Computed values

Calculations on Ba₅Si₈O₂₁ (space group C2/c) with r2SCAN yield a volume of 15.7 Å³/atom. Measurements on Ba5Si8O21 (C2/c) find a volume of 15.52 Å³/atom (diffraction).

Calculations on beta-digallium triselenide (biaxial ε_∥ = -0.8%, (001) plane) with HSE06 yield a volume of 25.1 Å³/atom. As measured, unstrained Ga2Se3 (Cc) has a volume of 24.56 Å³/atom (diffraction).

Calculations on Zn₄Au₂Pt₃Rh₃ (space group I4/mmm) with PET-OMAD-S (machine-learned potential) yield a volume of 14.2 Å³/atom.

With r2SCAN, we obtain for TiSnAs (space group P4/nmm) a volume of 21.0 Å³/atom.

With r2SCAN+rVV10, we obtain for La₃SbAsN (space group P2₁/m) a volume of 31.3 Å³/atom.

Calculations on Ag3Al4 (space group Imm2) with r2SCAN yield a volume of 16.4 Å³/atom.

Calculations on LuY3Ag2 (space group P4/mmm) with r2SCAN yield a volume of 26.4 Å³/atom.

With rigid-ion Morse (force field), we obtain for BaSr2O3 (space group Immm) (Imm2 order) a volume of 18.3 Å³/atom.

Calculations on NiCo₄ (space group Immm) (biaxial ε_∥ = +1%, (100) plane) with PBEsol yield a volume of 10.5 Å³/atom.

Calculations on ZnCdSn2P2As2 (space group C2) with HSE06 yield a volume of 25.5 Å³/atom.

With r2SCAN, we obtain for In₂ScY₆ (space group C2/m) a volume of 29.4 Å³/atom.

Calculations on TaSbO₅ (space group Cc) with r2SCAN+rVV10 yield a volume of 11.6 Å³/atom.